Simulation summary

Calculations on Bi2In2Se5 [P3m1] with HSE yield a theoretical E$_g$ of 0.8 eV.
Calculations on orthorhombic HfI$_2$Cl [Ama2] with rev-vdW-DF2 yield a theoretical E$_g$ of 0.0 eV.
With HSE, we obtain for Mg2CdZnTe4 [I-4] a theoretical E$_g$ of 2.5 eV.
With HSE, we obtain for Na2Pa2HfSe6 [C2/m] a theoretical E$_g$ of 0.0 eV.
With rVV10, we obtain for 1T-ZrTe2 [P-3m1] a theoretical E$_g$ of 0.0 eV.
Calculations on rhombohedral HfGa$_2$BaO$_6$ [R$\bar{3}$] with LC-ωPBE yield a theoretical E$_g$ of 10.6 eV.
Calculations on orthorhombic Zn$_5$Rb$_2$As$_4$ [Cmcm] with HSE yield a theoretical E$_g$ of 1.0 eV.
Calculations on BaCaCdS3 [Cmcm] with DD-r2SCANH+SOC yield a theoretical E$_g$ of 3.9 eV.
With HSE, we obtain for a (100) thin film of ZnCaBa (about 14 Å thick (on the ordered crystal's own axes)) a theoretical E$_g$ of 0.0 eV.
Calculations on trigonal BeBaPH [P3m1] with HSE yield a theoretical E$_g$ of 2.1 eV.
Calculations on half-Heusler ScPdSb [F-43m] with HSE yield a theoretical E$_g$ of 0.5 eV. In the lab, ScPdSb (F-43m) shows a band gap of 0.23 eV.
Calculations on LiMg2InTe4 [I-42m] with G0W0 with spin-orbit coupling yield a theoretical E$_g$ of 3.0 eV.
Calculations on orthorhombic Sn$_3$Mg$_4$S$_7$ [Imm2] with HSE yield a theoretical E$_g$ of 0.6 eV.
With r2SCANh, we obtain for orthorhombic Er$_2$Ba$_3$P$_4$S$_{16}$ [Pbcn] (remark: 4f levels left out) a theoretical E$_g$ of 3.4 eV.
With HSE, we obtain for TaSbRh6 [P4/mmm] (2 + 2 superlattice) a theoretical E$_g$ of 0.0 eV.
Calculations on cubic Ru$_7$Co [Fm$\bar{3}$m] with TASK yield a theoretical E$_g$ of 0.0 eV.
With HSE, we obtain for orthorhombic BiNd$_3$O$_4$Cl$_4$ [Pmm2] (remark: 4f levels left out) a theoretical E$_g$ of 4.9 eV.
With PBEsol+DMFT, we obtain for VTaCTe2 [P3m1] (on the lattice of VTaCSe2) a theoretical E$_g$ of 0.0 eV.
Calculations on monoclinic TiHf$_2$O$_6$ [C2/c] with HSEsol yield a theoretical E$_g$ of 5.0 eV.
With HSE, we obtain for Ga1 Mg1 O4 V1 [P41] a theoretical E$_g$ of 3.2 eV.
With r²SCAN, we obtain for tetragonal CuTa [P4/nmm] a theoretical E$_g$ of 0.0 eV.
With GGA-PBEsol, we obtain for rhombohedral Pb$_5$STe$_4$ [R$\bar{3}$m] a theoretical E$_g$ of 0.5 eV.
Calculations on the tetragonal Ni$_2$PdTi$_2$(100) surface [P4/mbm] (10.1 Å film) with r²SCAN yield a theoretical E$_g$ of 0.0 eV.
Calculations on rhombohedral Al$_7$Cu$_2$Y$_2$Eu [R$\bar{3}$m] with r²SCAN yield a theoretical E$_g$ of 0.0 eV.